Calculated properties

Nb3CN (R3m); PBEsol; formation energy per atom: -0.82 eV per atom
La4S2O4(SO4) (C222); r2SCAN+D4; formation energy per atom: -2.91 eV per atom
VTa2C3 (P-3m1); LAK; formation energy per atom: -0.60 eV per atom
Cs2NaLuCl6 double perovskite (Fm-3m); r²SCAN; formation energy per atom: -2.46 eV per atom [lab value: formation enthalpy -2390 kJ/mol (ideal cryolite (elpasolite), cubic, single crystal, 298 K, solution calorimetry with thermochemical cycle)]
potassium copper sulfide (K3CuS2) (Ibam); HSEsol; formation energy per atom: -0.96 eV per atom
Pt2Sc2O7 (Fd-3m); r²SCAN; formation energy per atom: -2.15 eV per atom
nickel rhodium arsenide (Ni3RhAs8) (P2/m); r²SCAN; formation energy per atom: -0.34 eV per atom
zirconium vanadium carbide (ZrV4C4) (I4/m); PBEsol; formation energy per atom: -0.61 eV per atom
Lu2PtN2 (I4/mmm); r²SCAN; formation energy per atom: -1.65 eV per atom
cobalt phosphide (Co9P) (R32); r²SCAN; formation energy per atom: -0.02 eV per atom
Rb2Fe2O3F2 (R32); PBE; formation energy per atom: -1.89 eV per atom
intermetallic LuZn3 (Pnma); r²SCAN; formation energy per atom: -0.37 eV per atom
Na7Sb6S13 (R-3); r2SCAN+rVV10; formation energy per atom: -0.81 eV per atom
potassium gadolinium iridium hydride (KGdIrH6) (F-43m); r²SCAN; formation energy per atom: -0.48 eV per atom
intermetallic VMn2Rh (Fm-3m); PBE; formation energy per atom: -0.15 eV per atom
GeNb3S6 (P63/mcm); PBE; formation energy per atom: -1.03 eV per atom
Cs3LuBr6 (R-3c); PBE; formation energy per atom: -1.88 eV per atom
Na3Zn2Bi3 (Cmcm); LDA; formation energy per atom: -0.21 eV per atom
tin fluoride (SnF3) (Fm-3m); r²SCAN; formation energy per atom: -2.57 eV per atom
Sn (Pmma); r²SCAN; formation energy per atom: 0.08 eV per atom [lab value: Sn (grey, Fd-3m): formation enthalpy -0.021 eV/atom (298 K)]
cesium potassium hafnium oxide (CsKHfO3) (Cc); r²SCAN; formation energy per atom: -2.69 eV per atom
PSCl (Cm); r2SCAN+D4; formation energy per atom: -0.45 eV per atom
FeSbO4 (P2/c); r2SCAN+U; formation energy per atom: -1.68 eV per atom
lead gallium tin hydride (PbGaSnH) (P3m1); LDA (remark: doubtful: it includes the strain energy of another functional's geometry); formation energy per atom: 0.13 eV per atom
RbAlO2 (Fd-3m); r²SCAN; formation energy per atom: -2.77 eV per atom
lutetium titanium hydride (LuTi3H8) (Pm-3m); PBEsol; formation energy per atom: -0.59 eV per atom
Cs3Cr2H3F6 (Cm); r2SCAN+rVV10; formation energy per atom: -2.21 eV per atom
lithium vanadium molybdenum oxide (LiVMoO6) (R3); r2SCAN+rVV10; formation energy per atom: -2.32 eV per atom
potassium molybdenum bromide (KMo2Br7) (Cmcm); r2SCAN+rVV10; formation energy per atom: -0.99 eV per atom
AcB2P2O2N5 (Pmn21); r²SCAN; formation energy per atom: -1.59 eV per atom
NbGeSb (I4/mmm); PBE; formation energy per atom: -0.18 eV per atom
NaSi2O4(OH)·H2O (Fdd2); r²SCAN; formation energy per atom: -2.18 eV per atom